Computed values

orthorhombic Co₂HfSnO₆ (space group No. 33) by r2SCAN+U+rVV10 (remark: the magnetic order is undecided) → largest atomic moment 2.54 μB, magnetisation 0.00 T, lead of parallel spins over the best other order -19 meV per magnetic atom
rhombohedral La₂Co₁₇ (space group No. 166) by r2SCAN → largest atomic moment 1.97 μB, magnetisation 1.33 T, size of the spin polarisation at Fermi level 69 %, lead of parallel spins over the best other order 92 meV per magnetic atom
AuTaSe (space group P-3) by r2SCAN+rVV10 (remark: the magnetic order is undecided) → largest atomic moment 0.29 μB, magnetisation 0.00 T, size of the spin polarisation at Fermi level 0.00 %, lead of parallel spins over the best other order -2 meV per magnetic atom
rhombohedral CrSbS₃ (space group No. 148) by r2SCAN+rVV10 → largest atomic moment 2.68 μB, magnetisation 0.00 T, lead of parallel spins over the best other order -7.3 meV per magnetic atom [experiment: CrSbS3 (Pnma): ordered moment = 2.37 μB (for Cr, neutron powder diffraction)]
monoclinic Ca₈Mg₈(AsO₄)₇(SeO₄)F₈ (space group No. 5) by r2SCANh (remark: the magnetic order is undecided) → largest atomic moment 0.30 μB, magnetisation 0.02 T
trigonal Sc₂TiMnRh₂ (space group No. 164) by PBEsol (remark: the magnetic order is undecided) → largest atomic moment 0.40 μB, magnetisation 0.03 T, size of the spin polarisation at Fermi level 52 %, lead of parallel spins over the best other order 2 meV per magnetic atom
rhombohedral PdTiO₃ (space group No. 148) by r2SCAN+U → largest atomic moment 1.24 μB, magnetisation 0.00 T, lead of parallel spins over the best other order -20 meV per magnetic atom
orthorhombic CoCrO₄ (space group No. 63) by r2SCAN+U → largest atomic moment 2.58 μB, magnetisation 0.00 T, lead of parallel spins over the best other order -6 meV per magnetic atom
cubic Mo₅O₁₂ (space group No. 198) by HSE06 → largest atomic moment 1.53 μB, magnetisation 0.00 T, lead of parallel spins over the best other order -51 meV per magnetic atom
orthorhombic ZnNbF₆ (space group No. 31) by r2SCAN (remark: the magnetic order is undecided) → largest atomic moment 0.53 μB, magnetisation 0.12 T, lead of parallel spins over the best other order 0.0 meV per magnetic atom
rhombohedral Sr₃RuO₆ (space group No. 148) by r2SCAN+U (remark: the magnetic order is undecided) → largest atomic moment 1.16 μB, magnetisation 0.00 T, lead of parallel spins over the best other order -1 meV per magnetic atom
monoclinic MgNiSi₂O₆ (space group No. 15) by r2SCAN+U → largest atomic moment 1.72 μB, magnetisation 0.00 T, lead of parallel spins over the best other order -1 meV per magnetic atom
orthorhombic ZrFe₄As₂ (space group No. 58) by r2SCAN → largest atomic moment 2.67 μB, magnetisation 1.15 T, size of the spin polarisation at Fermi level 38 %, lead of parallel spins over the best other order 51 meV per magnetic atom
tetragonal NdTi₅Sb (space group No. 107) by r2SCAN (remark: 4f moments left out) → largest atomic moment 1.02 μB, magnetisation 0.00 T, size of the spin polarisation at Fermi level 0.00 %, lead of parallel spins over the best other order -40 meV per magnetic atom
BaPbCr2O5 (space group P4/nmm) by r2SCAN+U → largest atomic moment 2.30 μB, magnetisation 0.00 T, lead of parallel spins over the best other order -60.4 meV per magnetic atom
monoclinic BaV₁₀O₁₇ (space group No. 15) by r2SCAN+U (remark: the magnetic order is undecided) → largest atomic moment 1.48 μB, magnetisation 0.38 T, lead of parallel spins over the best other order -19 meV per magnetic atom
tetragonal Ti₂WMn₂C₂ (space group No. 139) by PBEsol → largest atomic moment 0.76 μB, magnetisation 0.23 T, size of the spin polarisation at Fermi level 31 %, lead of parallel spins over the best other order 18 meV per magnetic atom
monoclinic NiH₆C₄O₆ (space group No. 14) by r2SCAN+rVV10 → largest atomic moment 1.66 μB, magnetisation 0.00 T, lead of parallel spins over the best other order -17 meV per magnetic atom
MnGeN2 (space group Pna21) by r2SCAN → largest atomic moment 3.86 μB, magnetisation 0.00 T, lead of parallel spins over the best other order -224 meV per magnetic atom [experiment: ordered moment = 3.5 μB (for Mn, 298 K)]
GdTaO4 (space group P2/c) by HSE06 (remark: the magnetic order is undecided) → largest atomic moment 6.88 μB, magnetisation 0.00 T, lead of parallel spins over the best other order -1 meV per magnetic atom [experiment: GdTaO4 (C2/c): saturation moment per atom = 1.147 μB (powder, saturating magnetisation at 2 K and 9 T)]
trigonal GdAlO₂ (space group No. 147) by r2SCAN (remark: the magnetic order is undecided) → largest atomic moment 7.22 μB, magnetisation 0.18 T, size of the spin polarisation at Fermi level 1 %, lead of parallel spins over the best other order -5 meV per magnetic atom
tetragonal Mn₆AlGe (space group No. 123) by r2SCAN → largest atomic moment 3.64 μB, magnetisation 0.35 T, size of the spin polarisation at Fermi level 71 %, lead of parallel spins over the best other order -156 meV per magnetic atom
hexagonal Zr₃₂WAl₁₅C₁₆ (space group No. 194) by r2SCAN (remark: the magnetic order is undecided) → largest atomic moment 0.06 μB, magnetisation 0.01 T, size of the spin polarisation at Fermi level 2 %
triclinic Ga₈Ti₇OsO₂₈ (space group No. 1) by r2SCAN (remark: the magnetic order is undecided) → largest atomic moment 0.84 μB, magnetisation 0.04 T
rhombohedral CrAuAl₂ (space group No. 160) by r2SCAN → largest atomic moment 2.94 μB, magnetisation 0.01 T, size of the spin polarisation at Fermi level 9 %
orthorhombic Mg₂RuO₄ (space group No. 74) by r2SCAN → largest atomic moment 1.16 μB, magnetisation 0.00 T, lead of parallel spins over the best other order -15.3 meV per magnetic atom
rhombohedral CaNdNi₆ (space group No. 160) by r2SCAN (remark: 4f moments left out; the magnetic order is undecided) → largest atomic moment 0.49 μB
triclinic Mn₄AlSnGe (space group No. 1) by r2SCAN (remark: the magnetic order is undecided) → largest atomic moment 3.74 μB, magnetisation 1.24 T, size of the spin polarisation at Fermi level 29 %, lead of parallel spins over the best other order -2 meV per magnetic atom
monoclinic Zr₂Fe₃Ni₄ (space group No. 12) by r2SCAN (remark: the magnetic order is undecided) → largest atomic moment 2.57 μB, magnetisation 0.75 T, size of the spin polarisation at Fermi level 33 %, lead of parallel spins over the best other order 4 meV per magnetic atom
triclinic CrMoF₇ (space group No. 2) by r2SCAN+U+rVV10 (remark: the magnetic order is undecided) → largest atomic moment 2.40 μB, magnetisation 0.05 T, lead of parallel spins over the best other order -6 meV per magnetic atom
cubic Cs₃NaFe₁₂O₂₀ (space group No. 202) by r2SCAN+U → largest atomic moment 3.67 μB, magnetisation 0.00 T, lead of parallel spins over the best other order -285 meV per magnetic atom
CuCrTiO4 (space group Cm) by r2SCAN+U → largest atomic moment 2.42 μB, magnetisation 0.00 T, lead of parallel spins over the best other order -26 meV per magnetic atom